Simulation summary

Sn3Sb [C222] | r2SCAN+rVV10 | average atomic basin volume of tin from Bader analysis: 26.8 Å³ | average atomic basin volume of antimony from Bader analysis: 29.7 Å³
wurtzite BeSe, substitutional F impurity at the Se site | DD-RSH-CAM | (+/0) thermodynamic transition level above the valence band edge: 3.14 eV | (+/0) thermodynamic transition level below the conduction band edge: 1.43 eV | (0/-) thermodynamic transition level above the valence band edge: 3.16 eV | (0/-) thermodynamic transition level below the conduction band edge: 1.41 eV
InSn4 [P6/mmm, No. 191] | DFT-r2SCAN | volume per atom: 27.3 A^3/atom
BaAuO2 [P63/mmc] | HISS (remark: without LO-TO splitting) | highest Γ-point phonon frequency: 731 cm⁻¹
Y4C3 [I-43d] | SCAN (remark: doubtful: it includes the strain energy of another functional's geometry) | heat of formation: -0.44 eV/atom
YCo2Ga5 [Immm, No. 71] | DFT-r2SCAN | wavelength of the reflectance dip: 530 nm | reflectance at the local minimum of the reflection spectrum: 45 %
PbFeBrCl4 [P-1, No. 2] | r2SCAN+U+rVV10 | dNN(Fe–Cl): 2.18 Å | dNN(Pb–Br): 2.85 Å
Fe3Pt [Immm, No. 71] | DFT-r2SCAN | volume per atom: 12.9 A^3/atom; vs observed: Fe3Pt (Pm-3m): volume 12.97 Å³/atom (diffraction)
NbPdAl [I4mm] | DFT-r2SCAN | electric field gradient Vzz at Nb: 2.31 ×10²¹ V/m² | EFG asymmetry (Nb): 0.00 | magnitude of the Nb quadrupole coupling constant: 17.8 MHz | highest pure quadrupole resonance frequency of niobium: 2.97 MHz | electric field gradient Vzz at Pd: 0.05 ×10²¹ V/m² | EFG asymmetry (Pd): 0.00
ScAl3 [P63/mmc, No. 194] | DFT-r2SCAN | magnitude of the Al quadrupole coupling constant: 2.42 MHz | highest pure quadrupole resonance frequency of aluminum: 0.724 MHz
La5NiPb3 [P63/mcm, No. 193] | DFT-r2SCAN | volume per atom: 32.2 A^3/atom
CaIrO3-type NaMgF3, hole carriers | r2SCAN + spin-orbit coupling (remark: The holes are so heavy that they may hop rather than move in bands, which the calculation assumes) | maximum PF/τ at room temperature: 27 ×10¹⁰ W/(m K² s) | maximum PF/τ at 600 K: 33 ×10¹⁰ W/(m K² s) | maximum PF/τ at 900 K: 32 ×10¹⁰ W/(m K² s)